DFT (PBEsol) run on MgCdHgS3 (Cm) finished: incompressibility = 59 GPa
Boltzmann equation in r²SCAN+rVV10 run on ordered CdTe0.25Se0.75 (R3m) finished: Wigner coherence term as a fraction of the total lattice thermal conductivity at 300 K (r2SCAN, Boltzmann transport) = 4.00 %, ratio of κL in the most conductive direction to that in the least conductive at 300 K (Boltzmann transport, r²SCAN) = 1.08, minimum over directions of the lattice thermal conductivity κl at 300 K from r2SCAN Boltzmann transport = 3.41 W/mK, mean relative phonon linewidth at 300 K (BTE, r2SCAN) = 3.00 %, directionally averaged lattice thermal conductivity κL at 300 K from the r2SCAN phonon BTE = 3.60 W/mK, direction-averaged lattice thermal conductivity κL for 20 nm grains at 300 K from dispersion-corrected r2SCAN = 1.23 W/mK
r²SCAN+rVV10 run on ThI3Cl (C2/m) finished: 6d-projected electron count per Th site in the occupied bands = 2.2, 5f-projected electron count per Th site in the occupied bands = 0.6, band center ε_5f − E_VBM of occupied Th states = -1.60 eV, 5p-projected electron count per I site in the occupied bands = 5.2, band center ε_5p − E_VBM of occupied I states = -1.50 eV, 3p-projected electron count per Cl site in the occupied bands = 5.3
r2SCAN meta-GGA run on Sr2Pd3AuAl4 (P-4m2) finished: ħω_p (intraband, unscreened) = 4.79 eV, lowest principal unscreened plasma frequency = 3.81 eV, lowest bulk plasmon energy = 11.23 eV, quasi-static Q_LSPR (−ε1/ε2) at 633 nm = 1.1, solar absorptance at zero transmittance = 26 %, daylight transmittance of a 10 nm film = 38 %
HSE06 hybrid DFT run on VNbTa4N6 (P-6) finished: density of states within about 0.4 eV of the Fermi energy = 0.104 states/eV per atom
r²SCAN+U run on UCsCl4 (C2/c) finished: electron band mass = 0.35 m_e
HSE06 hybrid DFT run on C3H3LiMnO6 (P213) finished: computed Eg^dir = 4.90 eV
r2SCAN meta-GGA run on K3CeNp2O9 (Cm) finished: total spin magnetic moment with spin-orbit coupling = 0.90 μB per formula unit
r2SCAN meta-GGA run on La5Ga2Sn2 (Cmce) finished: electric field gradient (EFG) Vzz at gallium nuclei = -3.18 ×10²¹ V/m², asymmetry parameter η of the Ga EFG tensor = 0.60, unsigned quadrupole coupling constant (QCC) of Ga = 13.2 MHz, highest-frequency Ga NQR line = 6.96 MHz, electric field gradient (EFG) Vzz at tin nuclei = 11.6 ×10²¹ V/m², asymmetry parameter η of the Sn EFG tensor = 0.08
r2SCAN meta-GGA run on Al2GaPt5 (Pbam) finished: ε′(633 nm) = -1.0, Im(ε) at 633 nm = 29
TASK run on (100)-oriented Sc2YN3 surface (Cmcm), 17.1 Å thin film finished: surface ionisation energy = 3.09 eV
r²SCAN+rVV10 run on R-3m LiPb(11-20) on R3m InSe(0001) (remark: this method failed a lab check: work of separation) finished: W_sep = 0.39 J/m²
r²SCAN+rVV10 shifted to the HSE06 gap run on C10H10AgF6N4PS (P21212) finished: long-wavelength index of refraction = 1.72, high-frequency relative permittivity = 2.95, refractive index at 589 nm = 1.75, double refraction at long wavelengths = 0.078, birefringence value (Δn) at λ = 589 nm = 0.081, νd = 26
r²SCAN + spin-orbit coupling run on Au2BaGeTe4 (I222), n-type carriers (remark: The undoped crystal's own electrons and holes change the coefficient by 10 μV/K or more up to 10¹⁹ per cm³ at 300 K, up to 10²⁰ at 600 K and up to 10²⁰ at 900 K, and the second set's often at heavier doping and lower temperature too. Those values, of which some even have their sign reversed, hang on the overlap, and on giving electrons and holes the same relaxation time. r2SCAN can close a real gap. HSE06 gives these bands a gap of 0.11 eV) finished: max. power factor/τ (T = 300 K) = 4.8 ×10¹⁰ W/(m K² s), max. power factor/τ (T = 600 K) = 10 ×10¹⁰ W/(m K² s), max. power factor/τ (T = 900 K) = 14 ×10¹⁰ W/(m K² s)
r²SCAN+SOC run on AuV5C2 (Immm) finished: density of states within about 0.2 eV of the Fermi energy = 0.613 states/eV per atom
r2SCAN meta-GGA run on Ca6RuO8 (I4/mmm), neutral H interstitial, 30-atom cell finished: net spin magnetic moment per cell = 3 μ_B, highest spin magnetic moment among all atomic sites = 1.312 μ_B
r2SCAN meta-GGA run on Y5Si2As2 (Cmce) finished: formation energy per atom = -1.22 eV per atom
r2SCAN meta-GGA run on Sc6AsS5 (C2/m) finished: ħω_p (intraband, unscreened) = 5.30 eV, lowest principal unscreened plasma frequency = 5.16 eV, lowest bulk plasmon energy = 2.34 eV, width of the transparency window above the plasmon = 0.00 eV, quasi-static Q_LSPR (−ε1/ε2) at 633 nm = 1.3, solar absorptance at zero transmittance = 37 %
r²SCAN+rVV10 run on ordered FeTe0.25Se0.75 (Amm2), at a temperature of 300 K finished: median free path of the heat carriers = 42 nm, median group speed of heat-conducting phonon modes = 1.7 km/s, median relaxation time τ of the heat carriers = 24 ps
r2SCAN meta-GGA run on ordered Ba0.8Ca0.2Mg (P4/mmm) finished: elastic shear modulus = 11.8 GPa, Young's modulus E = 29.1 GPa, Poisson's ratio = 0.23, density = 2.97 g/cm³, incompressibility K = 17.9 GPa, universal anisotropy index A^U = 1.6
r2SCAN meta-GGA run on CuSe3O9 (Cc) finished: Pugh's ratio B/G = 1.15, compressional wave velocity = 2.97 km/s, shear wave velocity = 1.88 km/s, average elastic wave velocity vm = 2.07 km/s, Debye temperature = 247 K, minimum lattice thermal conductivity κ_min = 0.60 W/mK
r²SCAN+rVV10 run on R-3m TlSbTe2(11-20) on C2/m As2Te3(001) finished: W_sep = 0.46 J/m², minimum interfacial distance = 2.93 Å
r2SCAN meta-GGA run on RuSb (Pnma) (remark: metallic, and in good metals electrons carry most of the heat) finished: Pugh's ratio B/G = 2.65, compressional wave velocity = 4.88 km/s, shear wave velocity = 2.45 km/s, average elastic wave velocity vm = 2.74 km/s, Debye temperature = 309 K, minimum lattice thermal conductivity κ_min = 0.78 W/mK; vs measured: Debye temperature 212 K (calorimetric)
r²SCAN+rVV10 run on (100)-oriented SnAuAs surface (C2), top layer As, then Sn finished: surface energy = 0.66 J/m²
r²SCAN+rVV10 run on RuFeCa2B2 (P-4m2) finished: mean atomic volume = 18.8 Å3/atom
r2SCAN meta-GGA run on Zn3Ca3Te2O12 (Ia-3d) finished: elastic shear modulus = 62.1 GPa, Young's modulus E = 159 GPa, Poisson's ratio = 0.28, density = 5.10 g/cm³, incompressibility K = 120 GPa, universal anisotropy index A^U = 0.00
r²SCAN+rVV10 with HSE06 band edges run on orthorhombic NaAlF4(010)/cubic LaAlO3(110) finished: valence-band offset (NaAlF4 minus LaAlO3) = -3.68 eV, conduction-band offset (NaAlF4 minus LaAlO3) = 0.74 eV
PBE0 run on beta-Si3N4, Mg-O pair (Mg_Si–O_i) (remark: Mg_Si–O_i(0) can rearrange into a lower defect; Mg_Si–O_i can rearrange into a lower defect) finished: association energy (> 0 is attractive) for Mg_Si^{0} + O_i^{0} → (Mg_Si–O_i)^{0} = 1.39 eV
r²SCAN+U run on CaVC2O6 (R-3) finished: formation energy relative to the convex hull = 15 meV/atom, density = 3.19 g/cm³
r²SCAN with HSE06 band edges run on ordered In1.5Ga0.5O3 (Ia-3), O interstitial, growth conditions giving the lowest defect formation energy finished: E_form at the VBM (q = +1) = 1.88 eV, E_form at the VBM (q = 0) = 2.80 eV, E_form at the VBM (q = -1) = 4.94 eV, E_form at the VBM (q = -2) = 6.78 eV
r2SCAN meta-GGA run on Ag4Au3 (C2/m) finished: mean atomic volume = 17.8 Å3/atom
r²SCAN+rVV10 with HSE06 band edges run on cubic NaCl(100)/cubic AgCl(100) finished: valence-band offset (NaCl minus AgCl) = -1.84 eV, conduction-band offset (NaCl minus AgCl) = 2.48 eV